monoclinic Ga2S3 [#9] was studied in DFT-r2SCAN, where its elastic stiffness constant C46 equals -10.7 GPa.
Co5GaAl4 [#123] was studied in DFT-r2SCAN, where its rms vibrational amplitude of cobalt along a single axis at T = 0 K equals 0.037 Å, its rms vibrational amplitude of gallium along a single axis at T = 0 K equals 0.037 Å and its rms vibrational amplitude of aluminum along a single axis at T = 0 K equals 0.045 Å.
Within DFT-r2SCAN, BiAlO3 [#99] is found to have a spontaneous polarisation of 139 μC cm⁻², an upper limit of the energy barrier to polarisation reversal of 73.0 meV per atom, a polar double-well depth (upper bound) of 73.0 meV per atom, an upper bound on the ideal switching field of 15.8 MV/cm and an excess energy of the non-polar reference phase over the polar crystal of 73.0 meV per atom.
IrPdPt6 [#123] was studied in DFT-r2SCAN, where its electronic density of states at the Fermi level N(EF) equals 1.42 per eV per atom.
AuV2S4(010) surface [#44] (terminated by 2 S over 2 V and, on the other side, terminated by Au over 2 S) was studied in DFT-r2SCAN, where its surface energy averaged over both terminations equals 0.80 J m-2 and its mean surface stress (fxx + fyy)/2 (tension positive) equals 1.1 N/m.
Within DFT-r2SCAN, YAlO2S [#99] (T/K = 600) is found to have a median mean free path of heat carriers of 27 nm, a median speed of heat-carrying phonons of 3.7 km/s and a median lifetime of heat-carrying phonons of 6.0 ps.
Within DFT-HSE06, Gd2ZrO5 [#14] is found to have a computed band gap of 5.48 eV.
Within DFT-HSE06, RuAgF6 [#148] (ε_[0001] = -2.4%, uniaxial) (remark: doubtful: the cell may not be fully relaxed) is found to have an average lateral strain of 1.842 %.
Within DFT-r2SCAN, matlockite-type CaClF is found to have an atomic volume of 17.1 Å^3/atom. When CaClF (P4/nmm) is measured, the volume is 17.23 Å³/atom (diffraction).
Within DFT-r2SCAN, CrGe4 [#5] is found to have an atomic volume of 18.4 Å^3/atom.
pyrite-type SiN2 (ε_[001] = +2.4%, uniaxial) was studied in mBEEF, where its atomic volume equals 7.4 Å^3/atom.
Within r2SCAN + SOC, BaCu2SiTe4 [#23] (remark: The undoped crystal's own electrons and holes change the coefficient by 10 μV/K or more up to 10¹⁹ per cm³ at 300 K, up to 10¹⁹ at 600 K and up to 10²⁰ at 900 K, and the second set's often at heavier doping and lower temperature too. Those values, of which some even have their sign reversed, hang on the gap, and on giving electrons and holes the same relaxation time. r2SCAN usually makes a gap too narrow. HSE06 gives these bands a gap of 0.59 eV) is found to have a ratio of c-axis electrical conductivity to relaxation time at 300 K without doping of 0.21 ×10¹⁸ per Ω m s, a ratio of c-axis electrical conductivity to relaxation time at 600 K without doping of 1.2 ×10¹⁸ per Ω m s and a ratio of c-axis electrical conductivity to relaxation time at 900 K without doping of 2.6 ×10¹⁸ per Ω m s.
Within DFT-r2SCAN, K3BaTa4O12 [#229] is found to have an atomic volume of 13.0 Å^3/atom.
Sr2PtH4 [#139] ((001) plane strained biaxially by +2%) was studied in DFT-HSE06, where its computed Eg (direct) equals 1.942 eV, its strain energy Es equals 3.312 meV per atom and its mean in-plane stress σ∥ (positive = tensile) equals 1.738 GPa.
LiBaN [#62] was studied in DFT-r2SCAN, where its atomic volume equals 18.6 Å^3/atom.
Ta5Ru [#12] was studied in PET-OMat-S (machine-learned potential), where its Hill-averaged shear modulus GH equals 70.56 GPa, its Hill-averaged Young's modulus equals 190.6 GPa, its polycrystalline Poisson's ratio ν (Hill average) equals 0.350, its vL (polycrystal) equals 4.379 km/s, its polycrystalline transverse sound velocity equals 2.101 km/s and its θD from elastic constants equals 271.3 K.